Computed values

r2SCAN meta-GGA predicts that Cr3NRh2 (P4132) has an E_hull of 155 meV per atom, an E_coh per atom of 4.59 eV per atom, a D(EF) of 0.83 per eV per atom, a bare linear specific-heat coefficient γb of 11.76 mJ/(mol K²) and a crystallographic density Dx of 8.53 g/cm³. r2SCAN meta-GGA gives AlPtZr (P-62m) a molar heat capacity at constant volume at 50 K of 21.6 J/(mol K), a molar heat capacity at constant volume at 100 K of 45.6 J/(mol K), a molar heat capacity at constant volume at 200 K of 64.2 J/(mol K), a molar heat capacity at constant volume at 298 K of 69.6 J/(mol K), a molar heat capacity at constant volume at 600 K of 73.5 J/(mol K) and a molar heat capacity at constant volume at 1000 K of 74.4 J/(mol K). PBEsol+DMFT predicts that vanadium ditelluride (VTe2) (P-6m2) has an electronic specific heat coefficient of 20.697 mJ/(mol K²). PBEsol+DMFT predicts that PtSe8Sn2V (P3m1) has an electronic specific heat coefficient of 61.32 mJ/(mol K²). PBEsol+DMFT predicts that gamma′-tetracobalt nitride (Co4N) (+3% (111) biaxial strain) has an electronic specific heat coefficient of 140.70 mJ/(mol K²). PBEsol+DMFT gives a (100)-oriented surface of IrNi2Rh (I-4m2) (7.2 Å slab) an electronic specific heat coefficient of 26.624 mJ/(mol K²). r2SCAN, harmonic, at constant volume predicts that BNi4Si (P21/m) has a Cv (r2SCAN, harmonic, T = 298 K) of 127.8 J/(mol K). r2SCAN meta-GGA gives BiIn6Mg2 (C2/m) an E_coh per atom of 2.26 eV per atom, a D(EF) of 0.43 per eV per atom, a bare linear specific-heat coefficient γb of 9.09 mJ/(mol K²), a crystallographic density Dx of 6.82 g/cm³ and a formation energy per atom including spin-orbit coupling of -0.026 eV per atom. PBEsol+DMFT gives O3PbV (P4/mmm) an electronic specific heat coefficient of 8.125 mJ/(mol K²). r2SCAN meta-GGA gives Ag6MgSr12 (Im-3) an E_hull of 28 meV per atom, an E_coh per atom of 2.30 eV per atom, a D(EF) of 0.76 per eV per atom, a bare linear specific-heat coefficient γb of 33.8 mJ/(mol K²) and a crystallographic density Dx of 3.87 g/cm³. r2SCAN, quasi-harmonic to first order, at constant pressure, with the electrons' part, if any gives Y2WO6 (P2/c) a r2SCAN isobaric heat capacity at 300 K of 172.8 J/(mol K). r2SCAN+U gives BaF5Fe (P21/c) a vibrational entropy S_vib at T = 50 K of 18.9 J/(mol K), a vibrational entropy S_vib at T = 100 K of 59.5 J/(mol K), a vibrational entropy S_vib at T = 200 K of 134.4 J/(mol K), a vibrational entropy S_vib at T = 298 K of 191.1 J/(mol K), a vibrational entropy S_vib at T = 600 K of 303.8 J/(mol K) and a vibrational entropy S_vib at T = 1000 K of 390.6 J/(mol K). Measurements on RuB2 (Pmmn) find a Sommerfeld coefficient of 1.65 mJ/(mol K²) (from 0.085 to 3 K, from the heat capacity, on a polycrystal). PBEsol with the coupling to phonons gives ruthenium diboride (Pmmn) a γ of 1.99 mJ/(mol K²). r2SCAN meta-GGA gives Ti2Mo2Ru (I4/mmm) an E_hull of 0.0 meV per atom, an E_coh per atom of 5.84 eV per atom, a D(EF) of 0.44 per eV per atom, a bare linear specific-heat coefficient γb of 5.15 mJ/(mol K²) and a crystallographic density Dx of 8.51 g/cm³. PBEsol+DMFT gives Co2GaMg2 (Immm) an electronic specific heat coefficient of 25.160 mJ/(mol K²). r2SCAN meta-GGA predicts that MgNi6In5 (Immm) has an E_hull of 70 meV per atom, an E_coh per atom of 3.61 eV per atom, a D(EF) of 0.45 per eV per atom, a bare linear specific-heat coefficient γb of 12.6 mJ/(mol K²) and a crystallographic density Dx of 8.83 g/cm³. PET-OMAD-S (machine-learned potential) predicts that calcium metatantalate (CaTa2O6) (C2/m) has a minimum optical phonon frequency ω_min at the Γ point (imaginary modes negative) of 112.4 cm^-1, an orientation-averaged linear thermal expansion coefficient αL(300 K) of 7.302 10⁻⁶/K, a heat-capacity-weighted average of the mode Grüneisen parameters at 300 K of 0.929, a Cp at 300 K of 172.44 J/(mol K) and a S_298.15 of 186.66 J/(mol K). PBEsol+DMFT predicts that a (001)-oriented surface of GeLaRh (C2/m) (5.2 Å slab) has an electronic specific heat coefficient of 6.240 mJ/(mol K²). PBEsol, harmonic, at constant volume predicts that Ba4In10Sn13 (I-43m) (element: Ba) has a harmonic lattice specific heat at 298 K computed with the PBEsol functional of 659 J/(mol K). r2SCAN meta-GGA predicts that FeSb2 (Pnnm) has a minimum optical phonon frequency ω_min at the Γ point (imaginary modes negative) of 93.49 cm^-1, an orientation-averaged linear thermal expansion coefficient αL(300 K) of 9.205 10⁻⁶/K, a heat-capacity-weighted average of the mode Grüneisen parameters at 300 K of 1.564, a Cp at 300 K of 71.79 J/(mol K) and a S_298.15 of 97.23 J/(mol K). r2SCAN+U gives CuO6PtSr2 (P21/c) an E_hull of 61 meV per atom, a D(EF) of 0.36 per eV per atom, a bare linear specific-heat coefficient γb of 8.5 mJ/(mol K²), a crystallographic density Dx of 7.14 g/cm³ and a formation energy per atom including spin-orbit coupling of -1.708 eV per atom. When Ag0.5Au0.5 (alloy, Fm-3m) is measured, the formation enthalpy is -0.95 kcal/mol (solid solution). r2SCAN meta-GGA predicts that AgAu (I41/amd) has an E_hull of 0.0 meV per atom, an E_coh per atom of 3.22 eV per atom, a D(EF) of 0.25 per eV per atom, a bare linear specific-heat coefficient γb of 1.20 mJ/(mol K²), a crystallographic density Dx of 14.55 g/cm³ and a formation energy per atom including spin-orbit coupling of -0.071 eV per atom. PBEsol+DMFT gives Al3Cu2NiZr3 (P-62m) an electronic specific heat coefficient of 11.745 mJ/(mol K²). r2SCAN meta-GGA gives CGeTi3 (Pnma) an E_hull of 0.0 meV per atom, an E_coh per atom of 5.97 eV per atom, a D(EF) of 0.55 per eV per atom, a bare linear specific-heat coefficient γb of 6.45 mJ/(mol K²) and a crystallographic density Dx of 5.50 g/cm³.